Computed values

1. hexagonal GeSb4Te7 [P-3m1]: r2SCAN+rVV10 shifted to the HSE06 gap n(0) 6.33, electronic contribution to the dielectric constant 40.1, refractive index at 589 nm 5.00, long-wavelength birefringence 0.568, Δn at 589 nm 1.103, direct absorption onset at α = 1 μm⁻¹ 0.60 eV
2. α-P3N5 [C2/c], carbon-on-nitrogen substitution (C_N), Wyckoff position 8f (0.14, 0.36, 0.9), chemical potentials set by the host's decomposition products: r2SCAN with HSE06 band edges E_f(q = +1, EF = E_VBM) 1.82 eV, E_f(q = 0, EF = E_VBM) 2.01 eV, E_f(q = -1, EF = E_VBM) 3.63 eV
3. tetragonal FrCmTe4 [P4/nbm]: r2SCAN+rVV10 EFG Vzz (Fr) -16.4 ×10²¹ V/m², ηQ(Fr) 0.00, EFG Vzz (Te) 72.2 ×10²¹ V/m², ηQ(Te) 0.18
4. rhombohedral CoNi3Cu [R3m]: r2SCAN + SOC spin magnetisation 0.80 T
5. orthorhombic Ni3Pt3Ga2 [Pmmm]: r2SCAN + SOC anisotropy constant K 1.19 MJ/m³, MCA energy 0.26 meV per magnetic atom, anisotropy field 14 T, κ (magnetic hardness) 5.93, spin magnetisation 0.21 T
6. rhombohedral AlB4P5 [R3m]: DFT-r2SCAN ΔEf -0.3 eV atom⁻¹
7. hexagonal YMg15 [P-6m2]: DFT-r2SCAN shear elastic modulus 19.7 GPa, Young modulus 50.7 GPa, Poisson coefficient 0.29, ρ_calc 2.01 g/cc, K 39.5 GPa, universal anisotropy factor AU 0.74
8. A15 Mo3Al [Pm-3n]: DFT-r2SCAN ρ_calc 8.64 g/cc, energy relative to competing phases -128 meV/atom, E_coh 5.38 eV atom⁻¹, DOS at EF 0.43 per eV per atom [experiment: density 8.619 g/cm³ (X-ray)]
9. tetragonal Ru2FeGa [P4/mmm]: DFT-r2SCAN Drude plasma energy ħΩ_p 3.13 eV, rms electron group velocity at EF 2.48 ×10⁵ m/s, electrical resistivity times electron MFP 14.3 ×10⁻¹⁶ Ω m², plasma frequency along the direction where it is lowest 2.54 eV, largest principal value of ωp 3.39 eV, resistivity scaling figure of merit ρλ for the best axis 12.3 ×10⁻¹⁶ Ω m²
10. monoclinic BaRuO4Br [C2/m]: DFT-r2SCAN net magnetization 0.0 Bohr magnetons per atom
11. 2D heterostructure WTe2/MoSe2: r2SCAN+rVV10 with HSE06 band edges (remark: this method failed a lab check: barrier for holes) Ev(MoSe2) - Ev(WTe2) -0.826 eV
12. rhombohedral Ba3(AsO4)2 [R-3m]: DFT-r2SCAN atomic volume 16 Å3/atom [experiment: volume 15.63 Å³/atom (diffraction)]
13. monoclinic Cr7Te8 [C2/m]: DFT-r2SCAN magnitude of the Te spin magnetic moment with spin-orbit coupling 0.18 μ_B, net spin moment μS from a spin-orbit calculation 26.05 μB per formula unit
14. monoclinic AgInTeSe [Cc], tellurium vacancy (V_Te), Δμ at the growth limit of lowest defect ΔHf: r2SCAN+rVV10 with HSE06 band edges E_f(q = +2, EF = E_VBM) 1.54 eV, E_f(q = +1, EF = E_VBM) 2.31 eV, E_f(q = 0, EF = E_VBM) 1.72 eV, E_f(q = -1, EF = E_VBM) 3.00 eV, E_f(q = -2, EF = E_VBM) 3.85 eV
15. monoclinic Li4InAsO6 [C2], lithium vacancy (V_Li), 2a site at (0, 0.29, 0): DFT-HSE06 (remark: further charges may be stable) (+/0) CTL above the VBM 0.26 eV, (+/0) CTL below the CBM 4.63 eV, (0/-) CTL above the VBM 0.67 eV, (0/-) CTL below the CBM 4.22 eV
16. tetragonal CeRuSi [P4/nmm]: DFT-r2SCAN EFG Vzz (Ru) 4.23 ×10²¹ V/m², ηQ(Ru) 0.00, unsigned quadrupole coupling constant (QCC) of Ru 47.0 MHz, highest ν_NQR(Ru) 14.1 MHz, EFG Vzz (Si) -0.21 ×10²¹ V/m², ηQ(Si) 0.00
17. tetragonal Cs3Ta(O2)4 [I-42m], hole-type charge carriers: r2SCAN + SOC (remark: The holes are so heavy that they may hop rather than move in bands, which the calculation assumes) S (300 K, doping 1e+18 cm⁻³) 762 μV/K, S (300 K, doping 1e+19 cm⁻³) 564 μV/K, S (300 K, doping 1e+20 cm⁻³) 366 μV/K, S (300 K, doping 1e+21 cm⁻³) 170 μV/K
18. GaAl2N2P [Cm], -1.2% biaxial strain in the (100) plane: DFT-HSE06 calculated Eg^dir 0.740 eV
19. orthorhombic SrCaZnAs2 [Cmc21], CB electrons: r2SCAN + SOC (remark: The undoped crystal's own electrons and holes change the coefficient by 10 μV/K or more up to 10¹⁸ per cm³ at 900 K, and the second set's often at heavier doping and lower temperature too. Those values hang on the gap, and on giving electrons and holes the same relaxation time. r2SCAN usually makes a gap too narrow. HSE06 gives these bands a gap of 1.24 eV) S (300 K, doping 1e+18 cm⁻³) -397 μV/K, S (300 K, doping 1e+19 cm⁻³) -208 μV/K, S (300 K, doping 1e+20 cm⁻³) -74 μV/K
20. PbTa3S6 [P63/mcm]: DFT-r2SCAN net magnetization 0.0 Bohr magnetons per atom
21. chalcopyrite ZnSnP2 [I-42d], temperature: 300: DFT-HSE06 lattice part of the thermal conductivity parallel to c at room temperature (Boltzmann transport theory, HSE06 hybrid DFT) 38.86 W/(m·K) [experiment: thermal conductivity 4.2 W/(m K) (polycrystal, 300 K, flash thermal diffusivity)]
22. orthorhombic BaYAgSe3 [Cmcm], at T = 300 K: r2SCAN+rVV10 median mean free path of heat carriers 22 nm, median group velocity of heat-carrying phonons 1.9 km s⁻¹, median τph (heat carriers) 12 ps
23. sillimanite (Al2SiO5), at T = 600 K: DFT-r2SCAN lattice thermal conductivity κL in the a direction 6.7 W/(m·K), κL along b 14 W/(m·K), lattice thermal conductivity along the c axis 6.5 W/(m·K)
24. G-phase Hf6Co16Si7: DFT-r2SCAN Fermi-level density of states g(EF) in the presence of SOC 0.39 per eV per atom, cohesive energy with SOC 5.53 eV atom⁻¹